Calculations on NaNi₂F₆ in #31 with r²SCAN+U yield a V/N of 12 Å^3/atom.
With r²SCAN+D4, we obtain for beta-HfNBr a V/N of 19 Å^3/atom. In the lab, HfNBr (Pmmn) shows a volume of 21.12 Å³/atom (diffraction).
Calculations on cubic CsPbI₃ with r²SCAN+rVV10 yield a V/N of 49 Å^3/atom. Measurements on CsPbI3 (Pnma) find a volume of 47.46 Å³/atom (295 K, diffraction).
Calculations on hexagonal WC in #187 (+3% biaxial strain in the (0001) plane) with r²SCAN yield a V/N of 11 Å^3/atom. In the lab, unstrained WC (P-6m2) shows a volume of 10.32 Å³/atom (diffraction).
Calculations on GdPd₃Te₄ in #223 with r²SCAN yield a V/N of 26 Å^3/atom.
With r²SCANh, we obtain for TlBrO₃ in #160 a V/N of 18 Å^3/atom.
With r²SCAN+rVV10, we obtain for VOF in #31 a V/N of 11 Å^3/atom.
Calculations on CsCl-type MgSc with GGA-PBEsol yield a V/N of 23 Å^3/atom.
With r²SCAN, we obtain for Na₂AuN₃ in #139 a V/N of 14 Å^3/atom.
With GGA-PBE, we obtain for Ti₂RuSn in #225 a V/N of 17 Å^3/atom.
Calculations on 2H-AgGaO2 in P63/mmc with WC yield a V/N of 12 Å^3/atom. As measured, AgGaO2 (Pna21) has a volume of 13.59 Å³/atom (293 K, diffraction).
With r²SCAN, we obtain for RbSiHS in #11 a V/N of 24 Å^3/atom.
With PET-OMAD-S (machine-learned potential), we obtain for Al₂PAs in #115 a V/N of 22 Å^3/atom.
Calculations on ScIn₂GaN₄ in #166 with LDA yield a V/N of 11 Å^3/atom.
With GGA-PBE, we obtain for InGaN₂ in #156 (+2.4% biaxial strain in the (0001) plane) a V/N of 14 Å^3/atom.
Calculations on B2 TmTl with r²SCAN yield a V/N of 26 Å^3/atom. In experiments on TmTl (Pm-3m), the volume is 24.72 Å³/atom (diffraction).